Simulation summary

UMn₂ (space group No. 227) / r2SCAN / magnetisation μ0M 0.69 T / spin polarization at EF -56 %
Ni3Pd7 (space group C2/m) / r2SCAN / magnetisation μ0M 0.44 T / spin polarization at EF -64 %
SrEuAl₃O₇ (space group No. 35) / r2SCAN / magnetisation μ0M 0.44 T
Sr₆Ca₂MnFe₇O₂₄ (space group No. 35) / r²SCAN+U / magnetisation μ0M 0.80 T / spin polarization at EF 78 %
Rh₂MnGe (space group No. 123) / r2SCAN / magnetisation μ0M 1.02 T / spin polarization at EF 32 %; vs experimental value: Rh2MnGe (Fm-3m): saturation moment per atom = 1.155 μB (saturation magnetisation)
Na₅TeO₆ (space group No. 12) / r2SCAN / magnetisation μ0M 0.079 T / spin polarization at EF -99 %
Pd₁₄CuGa (space group No. 38) / r2SCAN / magnetisation μ0M 0.17 T / spin polarization at EF -56 %
CrCo₅P (space group No. 123) / r2SCAN / magnetisation μ0M 0.28 T / spin polarization at EF -83 %